{"compound": "Fe2CoMn3", "space_group": "P2/m", "system": "ε_biax = -1.5% in the (010) plane, all other strains zero", "method": "HSE06", "density of states within about 0.4 eV of the Fermi level [states/eV per atom]": 0.318, "largest spin moment on one atom [μB]": 3.420}
{"compound": "Pt2VMo2Se10", "space_group": "P-3m1", "method": "r²SCAN+rVV10", "density of states within about 0.4 eV of the Fermi level [states/eV per atom]": 0.470, "spin polarisation near the Fermi level [%]": 26.15, "largest spin moment on one atom [μB]": 1.544}
{"compound": "dihafnium sulfide (Hf2S)", "space_group": "P63/mmc", "system": "Cu on the Hf site (CuHf), 1 of 16 replaced", "method": "OFR2", "density of states within about 0.4 eV of the Fermi level [states/eV per atom]": 0.389}
{"compound": "RuGa", "space_group": "P4/mmm", "system": "In on the Ga site (InGa), 6.25% In-doped, under -1.5% (001) epitaxial strain", "method": "LDA", "density of states within about 0.4 eV of the Fermi level [states/eV per atom]": 0.818}
{"compound": "TiV2N", "space_group": "P4/nmm", "system": "Hf on the Ti site (Hf_Ti), 1 of 8 replaced", "method": "GGA-PBEsol", "density of states within about 0.4 eV of the Fermi level [states/eV per atom]": 0.798}
{"compound": "Hf2Ta3Si4", "space_group": "P21/c", "system": "neutral Si vacancy (VSi) (next to 4 Hf, 1 Si and 4 Ta), 36 atoms per supercell", "method": "optB88-vdW", "density of states within about 0.4 eV of the Fermi level [states/eV per atom]": 0.319}
{"compound": "Nb3W3Mo3MnFe2", "space_group": "Imm2", "method": "HSE06", "density of states within about 0.4 eV of the Fermi level [states/eV per atom]": 0.583, "spin polarisation near the Fermi level [%]": 11.79, "largest spin moment on one atom [μB]": 3.612}
{"compound": "Cu9InSn2", "space_group": "P4/mmm", "method": "r²SCAN", "density of states within about 0.4 eV of the Fermi level [states/eV per atom]": 0.278}
{"compound": "C15 TiCo2", "space_group": "Fd-3m", "method": "vdW-DF3-opt1", "density of states within about 0.4 eV of the Fermi level [states/eV per atom]": 1.385}
{"compound": "L21 ScAg2In", "system": "neutral Ag vacancy (VAg), 64 atoms per supercell", "method": "SG4", "remark": "doubtful", "density of states within about 0.4 eV of the Fermi level [states/eV per atom]": 0.466}
{"compound": "Ru2NiCu", "space_group": "P2/m", "method": "r²SCAN+rVV10", "density of states within about 0.4 eV of the Fermi level [states/eV per atom]": 1.196}
{"compound": "L10 CoPt", "space_group": "P4/mmm", "system": "spin spiral, turn angle 120°", "method": "AM05", "density of states within about 0.4 eV of the Fermi level [states/eV per atom]": 1.789, "largest spin moment on one atom [μB]": 1.616, "lab value": "CoPt (P4/mmm): ordered moment = 1.7 μB (for Co, on a powder)"}
{"compound": "Zr2PdPt3Si4", "space_group": "C222", "method": "GAM", "density of states within about 0.4 eV of the Fermi level [states/eV per atom]": 0.519}
{"compound": "SrCaMgSi7", "space_group": "P-4m2", "system": "on the lattice of SrCaMgGa7", "method": "r²SCAN", "remark": "doubtful", "density of states within about 0.4 eV of the Fermi level [states/eV per atom]": 0.363}
{"compound": "Ir4GaSn2Pb", "space_group": "P-6m2", "system": "1 + 1 superlattice", "method": "GGA-PBEsol", "density of states within about 0.4 eV of the Fermi level [states/eV per atom]": 0.492}
{"compound": "CrPt3", "space_group": "I4/mmm", "system": "spins parallel", "method": "LDA", "density of states within about 0.4 eV of the Fermi level [states/eV per atom]": 1.132, "spin polarisation near the Fermi level [%]": 38.08, "largest spin moment on one atom [μB]": 1.890, "lab value": "CrPt3 (Pm-3m): ordered moment = 2.22 μB (for Cr, 300 K, ordered alloy)"}
{"compound": "Ga2SnBi2", "space_group": "I4/mmm", "method": "GGA-PBEsol", "density of states within about 0.4 eV of the Fermi level [states/eV per atom]": 0.477}
{"compound": "AgCu3Al6", "space_group": "P3m1", "system": "Zn on the Cu site (ZnCu) (site 1 of 3), 1 of 12 replaced", "method": "MS-B86bl", "density of states within about 0.4 eV of the Fermi level [states/eV per atom]": 0.286}
{"compound": "Cd3HgBi4As4", "space_group": "P3m1", "method": "HSE06", "density of states within about 0.4 eV of the Fermi level [states/eV per atom]": 0.312, "energy of mixing from HgBiAs and CdBiAs in the P3m1 structure [meV/atom]": 4.191}
{"compound": "TiNiPt2Al2", "space_group": "Amm2", "method": "r²SCAN+rVV10", "density of states within about 0.4 eV of the Fermi level [states/eV per atom]": 0.644}
{"compound": "Mn3GaC", "space_group": "Pm-3m", "method": "r²SCAN", "density of states within about 0.4 eV of the Fermi level [states/eV per atom]": 0.490, "spin polarisation near the Fermi level [%]": -32.70, "highest zone-centre vibration of the computed cell [cm⁻¹]": 660.9, "largest spin moment on one atom [μB]": 3.145, "lab value": "ordered moment = 1.54 μB (powder, for Mn, 150 K, neutron diffraction)"}
{"compound": "Nb4ZrC3", "space_group": "P63/mmc", "method": "GGA-PBEsol", "density of states within about 0.4 eV of the Fermi level [states/eV per atom]": 0.551}
{"compound": "TiTaMoRu", "space_group": "F-43m", "system": "neutral Ta on the Ti site (TaTi), 32 atoms per supercell", "method": "SG4", "density of states within about 0.4 eV of the Fermi level [states/eV per atom]": 0.635}
{"compound": "YbCdGe", "space_group": "P31m", "system": "neutral Yb on the Cd site (YbCd), 27 atoms per supercell", "method": "OFR2", "remark": "doubtful", "density of states within about 0.4 eV of the Fermi level [states/eV per atom]": 0.115}